First-principles data

Task: estimate the HSE06 result for pyrite-type ruthenium disulphide.
Answer: calculated band-gap energy 1.73 eV
Measurements on RuS2 (Pa-3) find a band gap of 1.3 eV (pyrite, indirect, approximate, optical absorption).

Task: estimate the r2SCAN result for V<sub>3</sub>Re<sub>4</sub>Si [No. 166].
Answer: calculated band-gap energy 0.00 eV

Task: estimate the HSE06@PBE result for Cd<sub>2</sub>PbS<sub>3</sub> [No. 119].
Answer: calculated band-gap energy 1.94 eV

Task: estimate the HSE06@PBE result for AlBN<sub>2</sub> [No. 115] (+1% biaxial strain parallel to (110)).
Answer: calculated band-gap energy 4.44 eV

Task: estimate the HSE06 result for the (11-20) surface of AlGaO3 [R3c] (9.8 Å film).
Answer: calculated band-gap energy 3.94 eV
Experimentally, AlGaO3 (alloy, R-3c) has a band gap of 6.45 eV (film, XPS energy-loss onset).

Task: estimate the r²SCANh result for wurtzite cuprous chloride (-1.6% axial strain in the [1-100] direction).
Answer: calculated band-gap energy 1.87 eV
Experimentally, unstrained CuCl (sphalerite, F-43m) has a band gap of 3.4 eV (4.2 K, direct).

Q: What does r²SCAN+rVV10 give for CaZnSb2 [P21/m]?
A: The calculated band-gap energy is 0.00 eV.

Task: estimate the r2SCAN result for rubidium zirconate [No. 193].
Answer: calculated band-gap energy 4.40 eV

Task: estimate the HSE06 result for Hg7As6O18 [R32].
Answer: calculated band-gap energy 0.82 eV

Q: What does vdW-DF2 give for Nb<sub>2</sub>TiC<sub>3</sub> [No. 164]?
A: The calculated band-gap energy is 0.00 eV.

Q: What does LDA give for SrGaSnH [P3m1] (on the lattice of SrGaGeH)?
A: The calculated band-gap energy is 0.00 eV.

Task: estimate the HSE06 result for CsNa<sub>2</sub>AuS<sub>2</sub> [No. 107].
Answer: calculated band-gap energy 3.15 eV

Task: estimate the DD-r²SCANH with spin-orbit coupling result for RbLiF<sub>2</sub> [No. 15].
Answer: calculated band-gap energy 12.37 eV

Q: What does GW (G0W0@PBEsol) give for ZrSiC<sub>2</sub> [No. 160] (uniaxial ε_[0001] = +2.25%, ε<sub>⊥</sub> = 0)?
A: The calculated band-gap energy is 1.33 eV.

Q: What does r2SCAN give for NaYCu<sub>2</sub>P<sub>2</sub> [No. 164]?
A: The calculated band-gap energy is 0.00 eV.

Q: What does PBEsol give for VWCS [No. 160]?
A: The calculated band-gap energy is 0.00 eV.

Q: What does PBE give for Sr2FeMoO6 [Fm-3m]?
A: The calculated band-gap energy is 0.00 eV.
Experiment gives Sr2FeMoO6 (double perovskite, P4/mmm) a band gap of 0 eV (metallic, no gap).

Task: estimate the PBEsol result for Sr-åkermanite (strontium magnesium disilicate) [No. 113].
Answer: calculated band-gap energy 4.51 eV
Experiment gives it an optical gap of 7.0 eV (roughly, between 10 K and room temperature, from the excitation spectra of Eu²⁺).

Q: What does DD-r²SCANH with spin-orbit coupling give for rubidium lead trichloride [No. 63]?
A: The calculated band-gap energy is 4.58 eV.

Task: estimate the HSE06@PBE result for GaAl2B3N6 [Cm] (-1.5% uniaxial strain along [100]).
Answer: calculated band-gap energy 5.59 eV

Task: estimate the MS2 result for TiNb3H8 [Pm-3m].
Answer: calculated band-gap energy 0.00 eV

Task: estimate the GW (G0W0@PBE) result for InAl<sub>3</sub>P<sub>2</sub>As<sub>2</sub> [No. 115].
Answer: calculated band-gap energy 1.87 eV

Q: What does r2SCAN give for HgTe [F-43m]?
A: The calculated band-gap energy is 0.00 eV.
In the lab, HgTe (F-43m) shows a band gap of 0 eV (a semimetal, at an unstated temperature).

Task: estimate the r²SCANh result for Rh<sub>2</sub>TiGa [No. 225].
Answer: calculated band-gap energy 0.00 eV